## Sr3P6O6N8 (space group P-3, trigonal), N(O) defect
HSE06 results
transition level above valence band (+1/0): 0.15 eV
transition level below conduction band (+1/0): 5.86 eV
transition level above valence band (0/-1): 1.31 eV
transition level below conduction band (0/-1): 4.70 eV

## MgZr2Pd3 (space group P4/mmm, tetragonal)
r2SCAN results
states at the Fermi level: 0.69 per eV per atom

## ZnMoO4 (space group P21/c), -1.5% biaxial strain in the (001) plane
HISS results
computed band gap: 6.5 eV
experiment: ZnMoO4 (P2/c): optical gap 3.17 eV (at an unstated temperature, by optical absorption, on a powder of microcrystals)

## Hf4PdZn (space group Cmmm, orthorhombic)
r2SCAN results
colour CIELAB (L*): 77
colour CIELAB (a*): 2
colour CIELAB (b*): -2
colour CIELAB (C*): 3

## Mg2Sn2As3P (space group C2, monoclinic)
r²SCAN+rVV10 results
mean Bader basin volume (Mg): 7.1 Å³
mean Bader basin volume (Sn): 24.2 Å³
mean Bader basin volume (As): 38.2 Å³
mean Bader basin volume (P): 36.2 Å³

## FeNi15Cu4 (space group P4/n, tetragonal)
r2SCAN results
density: 9.18 g/cm³
energy above competing phases: 46 meV/atom
cohesive energy: 4.48 eV/atom
states at Fermi level: 0.95 per eV per atom

## rock-salt LaSb (space group Fm-3m), holes
HSE06+SOC results
Seebeck coefficient at 900 K (doping 1e+18 per cm³): -25 μV/K
Seebeck coefficient at 900 K (doping 1e+19 per cm³): -24 μV/K
Seebeck coefficient at 900 K (doping 1e+20 per cm³): -15 μV/K
Seebeck coefficient at 900 K (doping 1e+21 per cm³): 67 μV/K

## Ir2Au3 (space group I4/mmm, tetragonal)
r2SCAN results
largest atomic moment: 0.81 μB
magnetisation: 0.00 T
size of the spin polarisation at Fermi level: 0.00 %
lead of parallel spins over the best other order: -4 meV per magnetic atom